First-principles data

| Compound | Space group | observed | Method | Remark | Result |
|---|---|---|---|---|---|
| triclinic C₁₅H₉I₂N | P1̄ | - | r2SCAN+rVV10 | - | I 5p orbital occupancy per atom 4.9; occupied I 5p band center relative to the valence band maximum -1.47 eV |
| monoclinic K₂B₂S₇ | C2/c | volume = 22.50 Å³/atom (diffraction) | DFT (r2SCAN) | - | cell volume per atom 23.0 A^3/atom |
| cubic HgPd | P2₁3 | - | DFT (r2SCAN) | - | ε_2^inter(3 eV) 8.9; ε_2^inter(5 eV) 5.6 |
| tetragonal Al₂Co₃Ta | P4/mmm | - | DFT (PBEsol) | doubtful: two programs disagree under PBEsol | absorption index k at 589 nm 3.188 |
| tetragonal GaRhHf₄ | I422 | - | DFT (r2SCAN) | - | optical dielectric constant (real part, 633 nm) -8.5; ε″(633 nm) 17 |
| cubic InTlRb₂F₆ | Fm3̄m | - | hybrid DFT (HSE06) | - | calculated band gap 4.90 eV |
| monoclinic HgAg₂SiSeTe₃ | Cm | - | hybrid DFT (HSE06) | - | lowest zone-center optical phonon frequency (negative if imaginary) 24.29 cm^-1 |
| CuSnP | P-6m2 | - | DFT (r2SCAN) | - | ε_2^inter(0.5 eV) 13; ε_2^inter(0.75 eV) 6.9; ε_2^inter(1 eV) 4.2; ε_2^inter(1.25 eV) 4.4; ε_2^inter(1.5 eV) 7.5; ε_2^inter(2 eV) 52 |
| cubic Lu₂O₃(110) covered by chalcopyrite CuBS₂(101) | - | - | r2SCAN+rVV10 | - | work of separation 1.44 J m-2; closest atomic contact across the interface 1.33 Å; interface dipole 2.27 eV |
| Ba3BiP | Pnma | - | r2SCAN+rVV10 | - | Ba 5p orbital occupancy per atom 6.0; occupied Ba 5p band center relative to the valence band maximum -13.22 eV; Bi 6s orbital occupancy per atom 1.8; occupied Bi 6s band center relative to the valence band maximum -9.27 eV; Bi 6p orbital occupancy per atom 4.9; occupied Bi 6p band center relative to the valence band maximum -0.74 eV |
| cubic SnPt₄Sr | F4̄3m | - | DFT (r2SCAN) | - | Pt 5d orbital occupancy per atom 9.1; occupied Pt 5d band center relative to the Fermi level -3.21 eV; Sn 5s orbital occupancy per atom 1.7; occupied Sn 5s band center relative to the Fermi level -7.04 eV; Sn 5p orbital occupancy per atom 2.4; occupied Sn 5p band center relative to the Fermi level -4.05 eV |
| tetragonal Pd₂VMg | P4/mmm | - | DFT (r2SCAN) | - | plasma energy ħω_p 3.07 eV; √⟨v_F²⟩ 3.38 ×10⁵ m/s; product of resistivity and mean free path 18.7 ×10⁻¹⁶ Ω m²; min. plasma freq. 2.62 eV; maximum plasma frequency 3.27 eV; figure of merit ρλ along the optimal transport axis 16.5 ×10⁻¹⁶ Ω m² |